Calculations on ordered Ba$_{2}$Sb$_{0.25}$P$_{0.75}$ (Amm2) with PET-MAD-S 1.6 (machine-learned potential) yield a highest phonon frequency at q = 0 for the cell used in the calculation of 205.3 cm^-1.

Calculations on Cu3TaSe2S2 (Cmm2) with r2SCAN+SOC yield a magnitude of the valence-band spin splitting of 3 meV, a valence-band linear Rashba/Dresselhaus spin-splitting coefficient of 0.10 eV Å, a spin-orbit-induced spin splitting in the conduction band of 21 meV and a CB spin-splitting coefficient α of 0.32 eV Å.

In the lab, MoSe2 (P63/mmc) shows a thermal conductivity of 2.5 W/(m K) (along c, 295 K, time-domain thermoreflectance). With r2SCAN+rVV10, we obtain for 2H-MoSe2 (P63/mmc) (at 300 K) a lattice thermal conductivity (k$_{L}$) of 34 W/(m K), a κ$_{L}$ (isotopically pure) of 37 W/(m K), a lattice thermal conductivity κ$_{L}$ for 100 nm grains of 14 W/(m K), a thermal diffusivity of the lattice of 18 mm²/s, a volumetric heat capacity at constant volume of 1.84 MJ/(m³ K) and a heat-capacity-weighted anharmonic linewidth-to-frequency ratio in percent of 0.30.

Calculations on the strontium chromium oxide Sr$_{3}$Cr$_{2}$O$_{6}$ (I4/mmm) with r2SCAN+U yield an average on-site force constant of Sr of 121 N/m, an average on-site force constant of Cr of 346 N/m and an average on-site force constant of O of 157 N/m.

Calculations on the rubidium europium fluoride RbEu$_{4}$F$_{10}$ (I4/mmm) with r²SCAN yield a magnetization M of 1.80 Bohr magnetons per atom.

Calculations on CsK2CdF5 (Immm) with r²SCAN yield an electron band mass of 0.53 m_0.

Calculations on Ti12RhGa3 (P4/mmm) with r²SCAN yield a n(Ga 4p) per atom summed over filled states of 2.8 and a barycentre of the filled part of the Ga 4p band referenced to the Fermi energy of -2.59 eV.

With HSE06, we obtain for a (011)-oriented surface of Al$_{2}$(B$_{3}$O$_{7}$)(OH) (Pnma) (Al-terminated, with H beneath, from the bulk band edges) an E$_{vac}$ − E$_{CBM}$ of 2.32 eV.